Calculated properties

tetragonal perovskite strontium hafnium oxide (uniaxially strained by -0.75% along [110]) was studied in r²SCAN, where its theoretical direct band gap equals 4.704 eV. As measured, SrHfO3 (Pnma) has a band gap of 6.1 eV (film, spectroscopic ellipsometry).
Within TPSSh, GaAl5SbAs5 (P3m1) is found to have a theoretical direct band gap of 0.885 eV.
Within MS0, rhombohedral diarsenic tritelluride (uniaxially strained by -1.5% along [0001]) is found to have a theoretical direct band gap of 0.149 eV. In the lab, unstrained As2Te3 (monoclinic, C2/m) shows a band gap of 1.0 eV (0 K).
Sb8Se5STe6 (Cm) was studied in rev-vdW-DF2, where its theoretical direct band gap equals 0.212 eV.
Within r2SCANh, ordered Mg0.25Cd0.75Te (I-42m) is found to have a theoretical direct band gap of 2.088 eV.
Within r²SCAN, NaGeBiTe3 (P3m1) (uniaxially strained by -1% along [0001]) is found to have a theoretical direct band gap of 1.315 eV.
Within GW (G0W0 from r2SCAN), ordered ZnS0.2Te0.8 (I-4) is found to have a theoretical direct band gap of 2.466 eV and a median energy of optical transitions of 5.674 eV.
K3WO4F (P-43m) was studied in HSE06, where its theoretical direct band gap equals 6.357 eV.
TiPb2S3Se3 (P3m1) was studied in HSE06+D3(BJ), where its theoretical direct band gap equals 0.905 eV.
A freestanding sheet of sudovikovite (platinum(IV) selenide) (1-layer) was studied in LDA, where its theoretical direct band gap equals 1.554 eV.
wolframite-type scandium orthotantalate (uniaxially strained by -2.4% along [010]) was studied in evGW0@r2SCAN, where its theoretical direct band gap equals 6.396 eV.
Within DD-r2SCANH, Ca4NPTe (Cmcm) is found to have a theoretical direct band gap of 2.174 eV.
Within DD-PBE0+SOC, BeCdSi2P4 (I-4) (on the lattice of BeZnSi2P4) is found to have a theoretical direct band gap of 1.853 eV.
Within HISS+SOC, SrAgBiSe3 (P21/m) is found to have a theoretical direct band gap of 1.127 eV and a reciprocal of the direction-averaged inverse hole effective mass of 0.816 mₑ.
Within HSE06, K2AgRhH6 (P-3m1) (in the Rb2AgRhH6 lattice) is found to have a theoretical direct band gap of 3.284 eV.
Within PBE0, InAl2NP2 (P3m1) (under 4 GPa pressure) is found to have a theoretical direct band gap of 1.659 eV.